DFT results

[r²SCAN] orthorhombic Cu2Mg5Ba (space group Immm, orthorhombic): bulk modulus = 38 GPa
[r2SCAN+rVV10] tetragonal AlFeCo2 (space group P4/mmm, tetragonal) (remark: doubtful: it includes the strain energy of another functional's geometry): formation energy per atom = -0.39 eV atom⁻¹; vs experiment: AlFeCo2 (alloy, Pm-3m): formation enthalpy -90 kJ/mol (298 K, high-temperature direct synthesis calorimetry)
[HSE06] rhombohedral indium(III) sulfide (space group R-3c, rhombohedral), sulfur-site nitrogen (N_S): ε(3+/2+) − E_v = 0.94 eV, E_c − ε(3+/2+) = 0.46 eV
[GGA-PBEsol] tetragonal Pd6YSb (space group P4/mmm, tetragonal), uniaxially strained by +2.4% along [001]: computed energy gap = 0.00 eV
[r²SCAN] CdZn3Se2Te2 (space group Cm), +3.6% biaxial strain in the (001) plane (remark: without LO-TO splitting): highest optical phonon frequency at Γ = 194 1/cm
[r2SCAN+rVV10] tetragonal AlGaCu2Te4 (space group I-42m, tetragonal): electron effective mass m_n* (density of states) = 0.33 m₀, conduction-band effective DOS at 300 K = 4.8e+18 cm^-3, spacing of the two lowest CBs = 1.33 eV, effective mass (holes) = 0.44 m₀, hole density-of-states effective mass = 1.0 m₀, effective density of states at the valence band edge at 300 K = 2.6e+19 cm^-3
[HSE12s] orthorhombic GaRu3Sc2 (space group Cmmm, orthorhombic), at the lattice parameters of Sc2Ru3Sn: electronic density of states near the Fermi level (within about 0.2 eV) = 0.560 states/eV per atom
[r2SCAN+rVV10] monoclinic PdSr2 (space group C2/m, monoclinic): ε_1 at 633 nm = -6.0, Im(ε) at 633 nm = 9.6
[r2SCAN+rVV10 with HSE06 band edges] TiW (110) [bcc (110)]/Ba3V2O8 (01-12) contact (remark: this method failed a lab check: a barrier's change between two metals on one substrate): E_c − E_F at the interface = 0.58 eV, E_F − E_v at the interface = 4.77 eV
[r²SCAN] AgCuF4 (space group P21/c), at 300 K: 100 × F_cubic/F_harmonic at classical thermal displacements = 24, four-phonon percentage of the total scattering rate of heat-carrying phonons = 13, wave-like tunneling share of κ_L in percent = 19
[HSE06 with spin–orbit coupling] Al4As2O9 (space group Pbam), electrons: Seebeck coefficient at 900 K and a carrier concentration of 1e+18 cm⁻³ = -616 μV/K, Seebeck coefficient at 900 K and a carrier concentration of 1e+19 cm⁻³ = -418 μV/K, Seebeck coefficient at 900 K and a carrier concentration of 1e+20 cm⁻³ = -227 μV/K, Seebeck coefficient at 900 K and a carrier concentration of 1e+21 cm⁻³ = -82 μV/K
[GGA-PBEsol] K2MnH6 (space group Fm-3m), (110) surface, 11.4 Å film: maximum local spin moment = 2.479 μB
[r2SCAN+rVV10] monoclinic K6SBr2Cl2 (space group C2/m, monoclinic): distance between the nearest potassium and sulfur atoms = 2.97 Å, distance between the nearest potassium and chlorine atoms = 3.08 Å, distance between the nearest potassium and bromine atoms = 3.29 Å
[LC-ωPBE] orthorhombic Cs2Sb (space group Pnma, orthorhombic), at the r2SCAN+rVV10 geometry: computed minimum direct energy gap = 5.08 eV
[r²SCAN] hexagonal Zr3Sc (space group P6_3/mmc, hexagonal): principal EFG component V_zz at the Sc site = 1.78 ×10²¹ V/m², Sc quadrupolar asymmetry parameter η_Q = 0.00, magnitude of the Sc quadrupole coupling constant = 9.49 MHz, position of the highest-frequency peak in the scandium NQR spectrum = 2.03 MHz, principal EFG component V_zz at the Zr site = 5.51 ×10²¹ V/m², Zr quadrupolar asymmetry parameter η_Q = 0.44
[r²SCAN] tetragonal Zn8Rh4Mg (space group I4/mmm, tetragonal): average Bader charge of Mg = 1.62 e, average Bader charge of Rh = -0.81 e, average Bader charge of Zn = 0.20 e
[r2SCAN+rVV10] hexagonal Zn4RhGd (space group P-6m2, hexagonal): total magnetic moment per atom = 1.29 μB per atom
[r2SCAN shifted to the HSE06 gap] monoclinic YSm2Na3S6 (space group C2/m, monoclinic) (remark: 4f levels left out): photon energy hν at the 1 per micron onset of direct absorption = 3.88 eV, computed absorption onset energy minus bandgap = 0.72 eV, photon energy hν at the 10 per micron onset of direct absorption = 3.94 eV, 589 nm absorption coefficient due to k-conserving transitions = 0.00 per μm, ideal solar cell efficiency η (thickness L = 0.5 μm, direct absorption) = 0.2 %
[r²SCAN] monoclinic BiNa2SbSe4 (space group C2, monoclinic): optical dielectric constant = 10.14, lowest optical phonon frequency at Γ = 44 1/cm, maximum zone-center phonon frequency with LO-TO splitting = 207 1/cm, mean polar phonon frequency = 61 1/cm
[r2SCAN with HSE06 band edges] baryte (barium sulfate), oxygen self-interstitial (O_i), defect formation energy minimized over growth conditions: formation energy (charge +2, Fermi level at VBM) = 1.56 eV, formation energy (charge +1, Fermi level at VBM) = 1.88 eV, formation energy (charge 0, Fermi level at VBM) = 3.28 eV, formation energy (charge -1, Fermi level at VBM) = 6.41 eV, formation energy (charge -2, Fermi level at VBM) = 10.80 eV
[r²SCAN] monoclinic Al11RhY (space group C2/m, monoclinic): absorption cross section per unit volume of a small sphere in water from 400 to 700 nm = 8.8 μm²/μm³, absorption cross section per unit volume of a small sphere in water from 700 to 1350 nm = 2.2 μm²/μm³
[r2SCAN+rVV10] orthorhombic Sn3PbSe4 (space group Cmmm, orthorhombic): 6s orbital population per Pb atom (occupied states) = 1.9, Pb 6s-band center vs. E_F (occupied states) = -8.18 eV, 6p orbital population per Pb atom (occupied states) = 1.7, 5s orbital population per Sn atom (occupied states) = 1.9, Sn 5s-band center vs. E_F (occupied states) = -6.33 eV, 5p orbital population per Sn atom (occupied states) = 1.7
[LAK] orthorhombic AuNb (space group Cmme, orthorhombic): computed energy gap = 0.00 eV
[HSE06+D3(BJ)] trigonal AsP (space group P3m1, trigonal), 2D sheet, 2-layer slab (remark: doubtful): surface IP = 6.19 eV
[r²SCAN] rhombohedral NbZr3N4 (space group R-3m, rhombohedral): formation energy per atom = -1.73 eV atom⁻¹
[r2SCAN+U] spinel Rh2MnO4: ω_max = 611 1/cm, ⟨ω_ph⟩ = 377 1/cm, θ_D (from mean phonon frequency) = 723 K, widest phononic band gap = 50 1/cm, phonon zero-point energy E_ZP = 70.1 meV per atom, constant-volume specific heat capacity at 298 K = 0.402 J/g·K
[the study of a defect (r2SCAN+rVV10, against HSE06's band edges)] monoclinic Zn3TeSe2 (space group Cc, monoclinic), beryllium interstitial defect (Be_i): defect formation energy at mid-gap under the most favorable growth conditions = 2.33 eV, midgap interstitial formation energy E_form relative to the elemental phase = 2.10 eV
[r2SCAN with spin–orbit coupling] hambergite (Be2BO4H), valence-band holes: (S²σ/τ)_max at T = 300 K = 6.7 ×10¹⁰ W/(m K² s), (S²σ/τ)_max at T = 600 K = 11 ×10¹⁰ W/(m K² s), (S²σ/τ)_max at T = 900 K = 13 ×10¹⁰ W/(m K² s)
[r2SCAN+rVV10] orthorhombic Zn3Cs2Se4 (space group Ibam, orthorhombic): computed energy gap = 2.90 eV
[r²SCAN] orthorhombic Li3Rb2F5 (space group Ibam, orthorhombic): a-axis electron effective mass = 0.62 m₀, electron effective mass along the c axis = 0.70 m₀, electron mass parallel to the b-axis = 0.85 m₀
[r²SCAN] Ca2SnO4 (space group Pbam): computed direct band gap with SOC = 3.53 eV; vs experiment: band gap 5.05 eV
[HSE06+D3] Bi3SbSeTe5 (space group R3m), at 1 GPa: a-axis lattice constant = 4.280 Å, c = 60.27 Å, crystal density = 7.637 g/cc, mean nearest-neighbor separation = 3.010 Å, minimum first-shell coordination distance d_min of Sb = 2.980 Å, longest center-to-vertex distance in the Sb coordination polyhedron = 3.123 Å